{"compound": "LiMn3CrO8", "space_group": "#160", "method": "r2SCAN+U", "mass density [g/cc]": 4.31, "E_hull (compound itself excluded from the hull) [meV/atom]": 25}
{"compound": "Nb3Fe8Al9", "space_group": "P4/mmm", "method": "r²SCAN", "E_f [eV atom⁻¹]": -0.2}
{"compound": "GdHg2Cd", "space_group": "#225", "method": "r²SCAN", "maximum local magnetic moment [μ_B]": 7.13, "net magnetization [T]": 0.00, "unsigned degree of spin polarisation at E_F [%]": 0.0, "energetic preference for ferromagnetism over the lowest-lying alternative ordering [meV per magnetic atom]": -17}
{"compound": "defect chalcopyrite HgAl2Se4", "space_group": "#82", "method": "PET-MAD-S 1.6 (machine-learned potential)", "bulk modulus B [GPa]": 38, "experimental value": "bulk modulus = 66 GPa (defect chalcopyrite)"}
{"compound": "K2Ti2O5", "space_group": "#12", "method": "G0W0 with the Bethe-Salpeter equation (from r2SCAN)", "calculated optical gap E_opt from G_0W_0 plus the Bethe-Salpeter equation [eV]": 4.40, "lowest direct exciton energy (G0W0+BSE) [eV]": 4.43, "calculated excitonic binding energy entering the optical bandgap [eV]": 1.50}
{"compound": "AgCrSe2", "space_group": "#160", "system": "transition: Curie", "method": "PBE force theorem, mean field", "mean-field T_C from force-theorem exchange parameters [K]": 224}
{"compound": "CdGeO3 perovskite", "space_group": "Pnma", "method": "r²SCAN", "mass density [g/cc]": 7.54, "E_hull (compound itself excluded from the hull) [meV/atom]": 79, "cohesive energy (E_coh) [eV atom⁻¹]": 4.26, "experimental value": "CdGeO3 (diopside type, C2/c): density = 5.7 g/cm³ (direct density measurement)"}
{"compound": "rhombohedral LaAlO3", "space_group": "R-3c", "system": "+1% biaxial strain in the (0001) plane", "method": "PET-OMat-S (machine-learned potential)", "average κ_L at 300 K [W/m·K]": 6.576, "lattice thermal conductivity perpendicular to the c axis at 300 K [W/m·K]": 5.975, "lattice thermal conductivity in the c direction at 300 K [W/m·K]": 7.779, "lattice thermal conductivity (κ_xx + κ_yy + κ_zz)/3 at 300 K with one isotope per element [W/m·K]": 6.581, "experimental value": "unstrained LaAlO3 (R-3c): thermal conductivity = 11.5 W/(m K) (295 K, dc heated bar), thermal conductivity = 0.32 W/(cm K) (single crystal, substrate at superconducting YBCO bolometer operating temperature)"}
{"compound": "HfTi2SnO8", "space_group": "#156", "method": "PBE", "remark": "doubtful", "electron band mass [m_0]": 5.63}
{"compound": "CrNbVO6", "space_group": "#102", "method": "PBE+U", "mass density [g/cc]": 5.00}
{"compound": "Ti3Au2C2", "space_group": "#166", "method": "r²SCAN", "total magnetic moment per atom [μ_B/atom]": 0.0}
{"compound": "K8Cu3O8", "space_group": "#12", "method": "r²SCAN", "total magnetic moment per atom [μ_B/atom]": 0.0}
{"compound": "CaCu2Cd3", "space_group": "#191", "method": "r²SCAN", "maximum zone-center phonon frequency without the nonanalytic correction [1/cm]": 208, "min. optical phonon freq. [1/cm]": 43, "vibrational frequency of calcium moving in phase with its own copies [1/cm]": 125}
{"compound": "4H-SiC crystal grown at 2200 °C (anion share 1) with Al incorporated at 10^20.2 cm⁻³", "method": "r2SCAN", "remark": "in holes, at the solubility limit", "log10 of the doping limit per cubic centimeter": 20.65}
{"compound": "Pt", "space_group": "Fm-3m", "system": "-1.6% uniaxial strain along [110]", "method": "LDA", "cell volume per atom [Å^3/atom]": 15, "experimental value": "unstrained Pt (Fm-3m): volume = 15.09 Å³/atom (diffraction)"}
{"compound": "LiLuSn", "space_group": "F-43m", "method": "r²SCAN", "mass density [g/cc]": 7.44, "E_hull (compound itself excluded from the hull) [meV/atom]": 234, "cohesive energy (E_coh) [eV atom⁻¹]": 3.49, "density of states at the Fermi level [per eV per atom]": 0.12}
{"compound": "TlGaSe2", "space_group": "#140", "method": "vdW-DF2", "E_f [eV atom⁻¹]": -0.6}
{"compound": "SmVO4", "space_group": "I41/amd", "method": "PBE", "mass density [g/cc]": 5.11, "E_hull (compound itself excluded from the hull) [meV/atom]": -247}
{"compound": "SrCaInN", "space_group": "#63", "method": "PBEsol", "mass density [g/cc]": 4.52, "density of states at the Fermi level [per eV per atom]": 0.33}
{"compound": "MgS", "space_group": "F-43m", "method": "PBEsol on HSE06 bands with spin–orbit coupling", "orientation-averaged electron mobility at 300 K [cm2/V·s]": 212.4}
{"compound": "BiSBr", "space_group": "#62", "system": "temperature: 300", "method": "self-consistent phonons (a learned potential corrected by r2SCAN+rVV10, on DFT's structure as the potential relaxed it when warm)", "lowest temperature of dynamical stability from SCPH with an r2SCAN-corrected MLIP [K]": 0.0}
{"compound": "ordered Mg0.5Cd0.5Te", "space_group": "#156", "method": "PBEsol", "G_H [GPa]": 12.24, "aggregate Young's modulus Y (VRH) [GPa]": 33.22, "elastic stiffness coefficient c11 [GPa]": 56.52, "elastic stiffness coefficient c12 [GPa]": 32.90, "elastic stiffness coefficient c13 [GPa]": 26.75}
{"compound": "Ti4NbTc", "space_group": "#12", "method": "r²SCAN", "remark": "the magnetic order is undecided", "maximum local magnetic moment [μ_B]": 0.20, "net magnetization [T]": 0.09, "unsigned degree of spin polarisation at E_F [%]": 2, "energetic preference for ferromagnetism over the lowest-lying alternative ordering [meV per magnetic atom]": 0.7}
{"compound": "O3-NaCoO2", "space_group": "R-3m", "method": "r2SCAN+rVV10", "E_f [eV atom⁻¹]": -1.6}